Simulation summary

formula	space group	system	expt.	method	remark	result
LaZr4Se8	R-3m	-	-	r²SCAN+rVV10	-	real relative permittivity (n² − k²) at 633 nm 12; imaginary part of the dielectric function at 633 nm 4.6
ilmenite cadmium metastannate(0001) slab	No. 148	top layer Cd, then 3 O, from the bulk band edges	-	hybrid DFT (HSE06)	-	surface ionization potential 7.11 eV
Mg2TiO4	P4122	-	-	DFT (r2SCAN)	-	LTC in the direction of easiest heat flow at 300 K from the phonon Boltzmann equation at the r2SCAN level 12.71 W m-1 K-1
Heusler Cu2MnIn	-	-	a = 6.187 Å (Cu2MnAl type)	B3LYP	-	length of lattice vector a 6.349 Å
ferroelectric cesium dihydrogen phosphate	-	-	-	hybrid DFT (HSE06)	-	computed Eg (direct) 7.16 eV; computed band gap in the presence of spin-orbit coupling 7.07 eV
Mg2NbPd3	P4/mmm	(110) surface, 10.3 Å film	-	DFT (PBEsol)	doubtful	N(E) within ~0.2 eV of EF 0.500 states/eV per atom
Mo2CrAl3Ge3	No. 43	-	-	DFT (r2SCAN)	-	ΔEf -0.21 eV atom⁻¹
MgRuIr6	P4/mmm	-	-	DFT (r2SCAN)	-	minimum Ir–Ir interatomic distance 2.68 Å; shortest Ru–Ir distance 2.68 Å; shortest Mg–Ir distance 2.71 Å
Se2F	No. 1	-	-	r²SCAN+rVV10	-	convex hull distance ΔE_hull 96 meV atom⁻¹; E_coh 2.76 eV atom⁻¹; density 4.43 g cm⁻³
C14H19NO5	No. 1	-	-	r²SCAN+rVV10	-	effective mass mn* for electrons 12° away from [011] 22 m_0
YVW2O8	No. 13	-	-	r²SCAN+U shifted to the HSE06 gap	-	refractive index at 589 nm in a direction 4° from the a axis 2.33; b-axis refractive index at 589 nm 2.40; refractive index (589 nm, nearly ⊥ ab plane) 2.55
YMg3Zn8	R3m	-	-	DFT (r2SCAN)	-	cell volume per atom 16.9 Å³/atom
BaPd5P3	No. 63	-	-	DFT (r2SCAN)	-	intraband plasma frequency 2.54 eV; Fermi velocity vF (rms) 3.42 ×10⁵ m/s; ρ0 × λ 29.2 ×10⁻¹⁶ Ω m²; lowest plasma frequency ωp 1.69 eV; maximum plasma energy ħω_p 3.24 eV; ρ × λ (best axis) 19.1 ×10⁻¹⁶ Ω m²
Ruddlesden–Popper Ba3Zr2O7	-	electron transport	-	r²SCAN + spin-orbit coupling	-	thermopower at 900 K for a doping level of 1e+18 cm⁻³ -616 μV/K; thermopower at 900 K for a doping level of 1e+19 cm⁻³ -418 μV/K; thermopower at 900 K for a doping level of 1e+20 cm⁻³ -228 μV/K; thermopower at 900 K for a doping level of 1e+21 cm⁻³ -97 μV/K
Na3(CO3)2	Pnnm	-	-	DFT (r2SCAN)	-	cell volume per atom 12.2 Å³/atom
YbCuAl	P-62m	-	-	DFT (r2SCAN)	-	ΔEf -0.39 eV atom⁻¹
AuSb2 on 6H-SiC(0001)	-	-	-	r²SCAN with HSE06 band edges	this method failed its lab check	Schottky barrier Φn 1.01 eV; Schottky barrier Φp 1.90 eV
SrSn(PO4)2	No. 15	oxygen self-interstitial (O_{i})	-	r²SCAN with HSE06 band edges	-	double acceptor level (2-/1-) above Ev 4.06 eV; double acceptor level (2-/1-) below Ec 1.76 eV
UP2S6	P42/m	-	-	r²SCAN+rVV10	-	effective mass of holes in the a–b plane 10 m_0; mh* (∥ c) 2.3 m_0
BaMg2Al2N4	Cm	at 300 K	-	DFT (r2SCAN)	-	κL along a 12 W m-1 K-1; lattice contribution to the b-axis thermal conductivity 17 W m-1 K-1; lattice thermal conductivity along the c axis 10 W m-1 K-1
YGa2 on top of O-terminated diamond(001)	-	-	-	DFT (r2SCAN)	-	areal energy density of the interface -3.94 J/m^2
Mg4ZnGa5	No. 123	-	-	DFT (r2SCAN)	-	Fermi-level DOS projected onto Zn 3d orbitals (per eV per Zn atom) 0.013; Fermi-level DOS projected onto Ga 4s orbitals (per eV per Ga atom) 0.10; Fermi-level DOS projected onto Ga 4p orbitals (per eV per Ga atom) 0.40
MgRuO4	P2/c	(001) surface, ending in half a plane of O over half a plane of O, O, MgRu, O, O, O and O	-	DFT (r2SCAN)	-	half the trace of the surface stress tensor (tensile positive) -0.4 N/m
C10H8Cl2N2S2Si	No. 2	-	-	r²SCAN+rVV10	-	⟨V_Bader⟩(N) 12.1 Å3; ⟨V_Bader⟩(H) 6.3 Å3; ⟨V_Bader⟩(Si) 4.1 Å3; ⟨V_Bader⟩(C) 10.4 Å3; ⟨V_Bader⟩(S) 28.5 Å3; ⟨V_Bader⟩(Cl) 32.0 Å3
scheelite LuNbO4	I41/a	Lu on Nb's site	-	hybrid DFT (HSE06)	-	donor level (0/1+) above Ev 0.99 eV; donor level (0/1+) below Ec 4.36 eV; transition level (2-/0) above Ev 1.21 eV; transition level (2-/0) below Ec 4.14 eV
La2NiGa	No. 11	-	-	DFT (r2SCAN)	-	width of the hyperbolic frequency range 0.00 eV; interband ε2 averaged over 800–2500 nm 42
hexagonal cadmium selenide	-	(10-10) plane strained biaxially by -0.5%	unstrained CdSe (P63mc): volume = 28.05 Å³/atom (diffraction)	BEEF-vdW	-	cell volume per atom 30.5 Å³/atom
P63/mmc Mg(0001) on P63/mmc InSe(0001)	-	-	-	r²SCAN+rVV10	-	shortest interatomic distance across the interface 2.86 Å; interfacial dipole -0.42 eV
La3Pd	No. 62	-	-	DFT (r2SCAN)	-	number of 5d electrons per lanthanum atom in filled states 2.2; occupied La 5d band centre relative to EF -1.20 eV; number of 4f electrons per lanthanum atom in filled states 0.1; occupied La 4f band centre relative to EF -1.36 eV; number of 4d electrons per palladium atom in filled states 9.1; occupied Pd 4d band centre relative to EF -3.59 eV
Ca3Ni4As4	Immm	-	-	DFT (r2SCAN)	-	spectral reflectance R(λ) at 450 nm 41 %; spectral reflectance R(λ) at 550 nm 43 %; spectral reflectance R(λ) at 633 nm 51 %; spectral reflectance R(λ) at 650 nm 51 %
KInGa2I4	No. 10	-	-	r²SCAN+rVV10	-	convex hull distance ΔE_hull 118 meV atom⁻¹; E_coh 2.59 eV atom⁻¹; density 4.35 g cm⁻³; heat of formation with spin-orbit effects included -0.647 eV atom⁻¹
C16H28CuN2O10S4	No. 2	-	-	r²SCAN+rVV10	-	effective density of states at the valence band edge at 300 K 5.4e+20 per cm³; separation of the two highest valence bands in the VBM spin channel 1.62 eV; energy spacing ΔE between the α- and β-spin valence-band tops 1.53 eV